Calculated properties

GdPd (space group Cmcm) was studied in HSE06, where its formation energy per atom equals -0.93 eV/atom. As measured, it has a formation enthalpy of -165.2 kJ/mol (powder, direct synthesis calorimetry).